[r2SCAN and HSE06] Ag2GeF7 in C2/c (remark: has imaginary modes): electronic permittivity = 3.06, refractive index = 1.75, birefringence = 0.805, reflectance below the gap = 0.074, electronic polarisability = 15.7 Å³ per formula unit, highest polar longitudinal frequency = 638 cm-1
[HSE] Ba2GaSbO6 in Fm-3m: electronic permittivity = 4.25, refractive index = 2.06, birefringence = 0.000, reflectance below the gap = 0.120, electronic polarisability = 16.2 Å³ per formula unit
[HSE] CaH2P2O7 in C2/c: electronic permittivity = 2.35, refractive index = 1.53, birefringence = 0.079, reflectance below the gap = 0.044, electronic polarisability = 10.6 Å³ per formula unit; vs experimental value: CaH2P2O7 (phase not stated): refractive index 1.518 (at 589 nm, along c)
[r²SCAN] Zn2Ge2AsP3 in C2: electronic permittivity = 11.2, ionic permittivity = 1.63, refractive index = 3.34, birefringence = 0.051, reflectance below the gap = 0.291, electronic polarisability = 30.2 Å³ per formula unit
[r2SCAN and HSE06] MnSr6N5 in P63/mcm: electronic permittivity = 5.71, ionic permittivity = 9.11, refractive index = 2.39, birefringence = 0.258, reflectance below the gap = 0.168, electronic polarisability = 36.1 Å³ per formula unit
[r2SCAN and r2SCAN+rVV10] Ba2YGaTe5 in Cmc21: electronic permittivity = 7.57, ionic permittivity = 6.47, refractive index = 2.75, birefringence = 0.195, reflectance below the gap = 0.218, electronic polarisability = 52.2 Å³ per formula unit
[r2SCAN+U and HSE06] Rb3VF6 in C2/m: electronic permittivity = 2.06, ionic permittivity = 4.10, refractive index = 1.44, birefringence = 0.003, reflectance below the gap = 0.032, electronic polarisability = 11.6 Å³ per formula unit
[r²SCAN] Cu3Er2TlS5 in Cmcm: electronic permittivity = 8.19, ionic permittivity = 10.6, refractive index = 2.86, birefringence = 0.126, reflectance below the gap = 0.232, electronic polarisability = 36.7 Å³ per formula unit
[HSE] MoCdTeO6 in P-421m: electronic permittivity = 4.26, refractive index = 2.07, birefringence = 0.204, reflectance below the gap = 0.121, electronic polarisability = 15.5 Å³ per formula unit; vs experimental value: size of the birefringence 0.2868 (at 514 nm, optically negative, ordinary less extraordinary index)
[HSE] Mg2TeS in R3m: electronic permittivity = 4.50, refractive index = 2.12, birefringence = 0.022, reflectance below the gap = 0.129, electronic polarisability = 14.2 Å³ per formula unit
[HSE] Nb2Mn4O9 in P-3c1: electronic permittivity = 4.62, refractive index = 2.15, birefringence = 0.076, reflectance below the gap = 0.133, electronic polarisability = 22.9 Å³ per formula unit
[r²SCAN] TaLaO4 in C2/c: electronic permittivity = 4.31, ionic permittivity = 17.9, refractive index = 2.08, birefringence = 0.102, reflectance below the gap = 0.122, electronic polarisability = 10.4 Å³ per formula unit; vs experimental value: TaLaO4 (monoclinic P21/c): electronic permittivity 4.63 (ceramic, 300 K, infrared reflectivity fit)